formula, symmetry, case, theory, remark, result, measured
ScAlTeO6, P-31c, Sb on Te's site, r²SCAN with HSE06 band edges, further charges may be stable, "PL FWHM (300 K, electron capture, initial charge 0) 0.71 eV", -
δ-NbN (100) on rock-salt magnesium oxide (100), -, -, r²SCAN+rVV10, -, shortest distance across the interface 2.59 angstrom; dipole-induced potential shift at the interface 0.598 eV, -
UPdBi2, "P4/nmm, No. 129", -, mBEEF, -, DOS within ~0.4 eV of E_F 0.741 states/eV per atom; largest single-site spin moment (m_max) 2.456 Bohr magnetons, -
PtAlO2, P63/mmc, -, DFT (r2SCAN), -, ε_2^inter(3 eV) 5.2; ε_2^inter(5 eV) 1.3, -
BeCrCm3S7, "P63, No. 173", -, DFT (r2SCAN), -, mean Bader effective charge Q_B of Be 1.68 e; mean Bader effective charge Q_B of Cr 1.36 e; Bader partial charge averaged over Cm sites 1.88 e; mean Bader effective charge Q_B of S -1.24 e, -
Y6PN2S2, "C2/m, No. 12", -, DFT (r2SCAN), -, Y 4d PDOS at E_F (states/eV/Y atom) 0.59; P 3p PDOS at E_F (states/eV/P atom) 0.075; N 2p PDOS at E_F (states/eV/N atom) 0.086; S 3p PDOS at E_F (states/eV/S atom) 0.053, -
amorphous O63.64La18.18Si18.18, -, point defect Ca_La, hybrid DFT (HSE06), this method missed its lab check; a learned potential made the glass; only 3 of 6 sites gave a value, "standard deviation over sites of the vertical charge transition level above the VBM, charge 0 to -1 0.42 eV", -
CoSb2-type RhP2, -, -, DFT (r2SCAN), -, rms atomic displacement of rhodium per Cartesian direction at 0 K 0.029 angstrom; rms atomic displacement of phosphorus per Cartesian direction at 0 K 0.042 angstrom, -
MgCdZnS3, "R3m, No. 160", -, hybrid DFT (HSE06), -, lowest zone-centre optic mode frequency (negative when imaginary) 47.77 cm^-1, -
In2Al3Sb5, "Imm2, No. 44", -, PET-MAD-S 1.6 (machine-learned potential), -, "lowest zone-centre optic mode frequency (negative when imaginary) 38.63 cm^-1; directionally averaged lattice thermal conductivity κ_L at 300 K 12.30 W/m-K; mean phonon thermal conductivity κ_ph at 300 K, excluding phonon-isotope scattering 12.38 W/m-K", -
Cr2InCl6, P-31m, -, SevenNet-0 (machine-learned potential), -, formation enthalpy -1.16 eV/atom, -
2H-WSe2, -, -3% [11-20] uniaxial strain, r²SCAN+D3(BJ), -, mean atomic volume 20.1 Å³ per atom, unstrained WSe2 (P63/mmc): volume 20.15 Å³/atom (diffraction)
Sr2CdUO6, "P21/c, No. 14", -, DFT (r2SCAN), -, E_hull 2 meV per atom; crystal binding energy relative to isolated atoms 5.69 eV/atom; density 6.88 g/cm3; formation energy with SOC -2.996 eV/atom, -
Cs2TiBr5I, I4mm, -1% biaxial strain in the (110) plane, DFT (PBEsol), -, E_strained − E_unstrained 0.381 meV per atom; half-trace of the in-plane stress tensor (compression negative) -0.182 GPa, -
Ti2Mn3Ga, "P63/mmc, No. 194", -, DFT (r2SCAN), the magnetic order is undecided, magnetic moment 0.00 Bohr magnetons per atom, -
AgCuIrO4, "Imma, No. 74", -, r²SCAN+U, -, ħω_p 1.70 eV; Fermi-surface rms average of v_F 2.01 ×10⁵ m/s; bulk resistivity × electron mean free path 37.5 ×10⁻¹⁶ Ω m²; lowest plasma frequency ω_p 1.25 eV; maximum plasma frequency 2.08 eV; ρ_0λ along the best axis 24.5 ×10⁻¹⁶ Ω m², -
Ba2Ti11O24, "P1, No. 1", -, DFT (r2SCAN), -, bulk modulus B_0 128 GPa, -
Nb6FeAl, "Pm-3, No. 200", -, DFT (r2SCAN), -, G 80.8 GPa; Young's modulus of elasticity 209 GPa; Poisson's ratio σ 0.29; density 7.83 g/cm3; B 170 GPa; A^U 0.44, -
MgO, -, V_O-Ti_Mg associate, PBE0, Ti_Mg–v_O(+4) may not be converged, "pairing energy ((Ti_Mg-V_O) (q = +4) from Ti_Mg (q = +2) + V_O (q = +2), positive means attraction) -1.92 eV", -
YReB4, "Pbam, No. 55", -, DFT (r2SCAN), -, worst-axis resistivity scaling figure of merit ρ_0 × λ 45.8 ×10⁻¹⁶ Ω m², -
ferroelectric orthorhombic zirconia (110) on orthorhombic barium zinc fluoride (010), -, -, r²SCAN+rVV10, -, work of separation 1.07 J/m2; shortest distance across the interface 2.16 angstrom; dipole-induced potential shift at the interface 0.35 eV, -
PtCu5Zn6, "Cmmm, No. 65", -, DFT (r2SCAN), -, mean atomic volume 12.8 Å³ per atom, -
MgZn3TeS2Se, "Amm2, No. 38", -, SevenNet-l3i5 (machine-learned potential), -, isotropic shear modulus μ (Hill approximation) 18.68 GPa; E_Hill 50.14 GPa; largest normal-mode wavenumber at the simulation cell's Brillouin-zone center 349.9 cm^-1; formation energy referenced to the Amm2 phases of MgZn3S3Se and MgZn3Te3Se 56.17 meV per atom; Hill-averaged Poisson ratio 0.342; longitudinal wave velocity of the polycrystalline aggregate 4.293 km/s, -
AlBC, "P-6m2, No. 187", -, DFT (r2SCAN), -, elastic modulus c11 598 GPa; elastic modulus c12 86.7 GPa; elastic modulus c13 40.9 GPa; elastic modulus c33 261 GPa; elastic modulus c44 127 GPa, -
PdIn6, "P4/mmm, No. 123", -, DFT (r2SCAN), -, DOS at E_F 0.44 per eV per atom, -
Ca2Pt3Sn, "R-3m, No. 166", -, DFT (r2SCAN), -, G 49.5 GPa; Young's modulus of elasticity 131 GPa; Poisson's ratio σ 0.32; density 10.9 g/cm3; B 120 GPa; A^U 0.61, -
LaAgAuSi2, I-4m2, -, DFT (r2SCAN), -, worst-axis resistivity scaling figure of merit ρ_0 × λ 19.8 ×10⁻¹⁶ Ω m², -
anti-CdCl2-type Y2C, -, "(11-20)-oriented surface, 8.9-Å-thick slab", DFT (LDA), -, specific surface energy 1.48 J/m2, -
NaBS2, "R-3c, No. 167", electrons as charge carriers, HSE06+SOC, -, S at carrier concentration 1e+18 cm⁻³ and T = 300 K -721 μV/K; S at carrier concentration 1e+19 cm⁻³ and T = 300 K -523 μV/K; S at carrier concentration 1e+20 cm⁻³ and T = 300 K -324 μV/K; S at carrier concentration 1e+21 cm⁻³ and T = 300 K -124 μV/K, -
Co2Al2Si, "P-3m1, No. 164", -, DFT (r2SCAN), -, modulus of the aluminum nuclear quadrupole coupling e²Qq/h 7.91 MHz; highest ν_NQR(Al) 2.37 MHz; silicon electric field gradient (V_zz) 5.79 ×10²¹ V/m²; asymmetry parameter η of the Si EFG tensor 0.00, -
Ca4AgInN2, "Amm2, No. 38", -, DFT (r2SCAN), -, ε_2^inter(3 eV) 6.0; ε_2^inter(5 eV) 4.0, -
amorphous O60Y40, -, "point defect O_i, average over sites", hybrid DFT (HSE06), this method failed its lab check; a learned potential made the glass, charge-state transition level (0/−1) referenced to the VBM 2.10 eV; charge-state transition level (0/−1) under the CBM 3.10 eV; charge-state transition level (−1/−2) referenced to the VBM 1.23 eV; charge-state transition level (−1/−2) under the CBM 3.96 eV; charge-state transition level (0/−2) referenced to the VBM 1.67 eV; charge-state transition level (0/−2) under the CBM 3.53 eV, -